AgRhMo [Imm2] was studied in r2SCAN-L, where its density of states within about 0.2 eV of the Fermi level equals 0.739 states/eV per atom and its mean Fermi velocity equals 3.780 10⁵ m/s.
Fm-3m Pt(100) on Pm-3m TiTc(100) was studied in r2SCAN+rVV10, where its work of separation equals 5.91 J/m², its shortest distance across equals 2.51 Å and its contact potential equals 2.48 eV.
Within r2SCAN, with independent particles, ordered Hf0.5Zr0.5N [R-3m] is found to have a film's extinction coefficient k at 193 nm of 1.38 and a film's refractive index n at 193 nm of 2.51.
A dilute Ru solute in Cr [Im-3m] was studied in DFT-r2SCAN (remark: it replaces Cr), where its heat of solution from its element equals 0.32 eV, its heat of solution at saturation equals 0.32 eV, its change of volume equals -0.7 Å³ per solute atom and its solute moment equals 0.2 μB.
Within r2SCAN+rVV10, a-Al0.78Ti0.22Ox (remark: a learned potential made the glass) is found to have a Cahill-Pohl minimum thermal conductivity at 300 K of 1.4 W/(m K), a Cahill-Pohl minimum thermal conductivity at high temperature of 1.8 W/(m K), a longitudinal speed of sound of 7.65 km/s and a transverse speed of sound of 4.09 km/s.
Within DFT-r2SCAN, Ni2CeP2 [I4/mmm] is found to have a volume of 14.8 Å³ per atom.
Within r2SCAN+rVV10, PtS2 [P2_1/c] is found to have a volume of 19.5 Å³ per atom. In the lab, PtS2 (P-3m1) shows a volume of 18.26 Å³/atom (diffraction).
Within r2SCAN+rVV10, Cs2TeS2 [Cmc2_1] is found to have a formation energy of -1.04 eV per atom.
Interstitial Si in ZrSiO4 [I41/amd] was studied in DFT-HSE06, where its transition level above valence band (-2/-4) equals 6.00 eV and its transition level below conduction band (-2/-4) equals 0.44 eV.
Within DFT-r2SCAN, Mg2Si2C2O3 [P-3m1] is found to have a shear modulus of 147 GPa and a Young's modulus of 351 GPa.
Within r2SCAN with HSE06 band edges, a Mg_i center in perovskite MgKF3 (remark: further charges may be stable) is found to have an emission width at 300 K (hole capture at charge +1) of 0.78 eV.
Conduction-band electrons in Mg4BaGe3 [P4/mmm] was studied in r2SCAN + spin-orbit coupling (remark: The undoped crystal's own electrons and holes change the coefficient by 10 μV/K or more up to 10²⁰ per cm³ at 300 K, up to 10²⁰ at 600 K and up to 10²⁰ at 900 K, and the second set's often at heavier doping and lower temperature too. Those values, of which some even have their sign reversed, hang on the overlap, and on giving electrons and holes the same relaxation time. r2SCAN can close a real gap. HSE06 gives these bands no gap), where its highest power factor over relaxation time (600 K) equals 14 ×10¹⁰ W/(m K² s) and its highest power factor over relaxation time (900 K) equals 26 ×10¹⁰ W/(m K² s).
Within DFT-r2SCAN, PtTa [Cmcm] (ε_biax = -3% in the (010) plane) is found to have a lowest optical phonon at the zone centre (negative if imaginary) of 89.07 cm⁻¹.
Al6TaTi [P4/mmm] was studied in DFT-r2SCAN, where its reflectance (450 nm) equals 58 %, its reflectance (550 nm) equals 54 %, its reflectance (633 nm) equals 51 % and its reflectance (650 nm) equals 51 %.
Mo2Si [I4/mcm] was studied in DFT-r2SCAN, where its mean interband ε2 from 800 to 2500 nm equals 38.
Within DFT-r2SCAN, La3RhAl3Sn2 [P-62m] is found to have a resistivity from phonons at 300 K (in the basal plane) of 63.84 μΩ cm, a resistivity from phonons at 300 K (along c) of 52.12 μΩ cm, an electron-phonon coupling constant λ of 0.296 and an electrons' mean free path at 300 K of 6.595 nm.
Within DFT-HSE06, the P_Si–C_i center in diamond cubic Si is found to have a binding energy (positive if they attract) (Fermi level at the valence band's top) of -0.04 eV, a binding energy (positive if they attract) (Fermi level at mid-gap) of 0.60 eV, a binding energy (positive if they attract) (Fermi level at the conduction band's bottom) of 1.47 eV and a binding energy (positive if they attract) (between neutral defects) of 1.17 eV.
Within r2SCAN shifted to the HSE06 gap, Rb3MnH8 [P63mc] is found to have a refractive index at long wavelengths of 1.69, an electronic permittivity of 2.85, a refractive index at 589 nm of 1.73, a birefringence at long wavelengths of 0.005, a birefringence at 589 nm of 0.004 and a Abbe number of 26.
Er2O2Se [P-3m1] was studied in DFT-r2SCAN, where its mean Bader basin volume (Er) equals 13.5 Å³, its mean Bader basin volume (O) equals 13.8 Å³ and its mean Bader basin volume (Se) equals 28.6 Å³.
Cr2AlYSr2O7 [Ima2] was studied in r2SCAN+U, where its largest spin moment within a sphere equals 2.76 μB, its mean spin splitting in the top 1 eV of filled states equals 0.010 eV, its mean spin splitting in the bottom 1 eV of empty states equals 0.018 eV and its best other order less best altermagnet equals -0.2 meV per magnetic atom.
Within DFT-r2SCAN, the (101) surface of BaLa2CoS5 [I4/mcm] (ending in half a plane of S over La, from the bulk band edges) is found to have a surface ionization energy of 5.53 eV.
Within DFT-PBEsol, Ru2Sr3S7 [I4/mmm] is found to have a volume of 20.7 Å³ per atom.
Within DFT-r2SCAN, CdMgEuP2 [P3m1] is found to have a magnetisation of 0.72 T and a spin polarisation at Fermi level of 100 %.
Within r2SCAN+rVV10, K2AgCaBr5 [Cmc21] is found to have a mean on site force constant (K) of 27 N/m, a mean on site force constant (Ag) of 48 N/m, a mean on site force constant (Ca) of 78 N/m and a mean on site force constant (Br) of 49 N/m.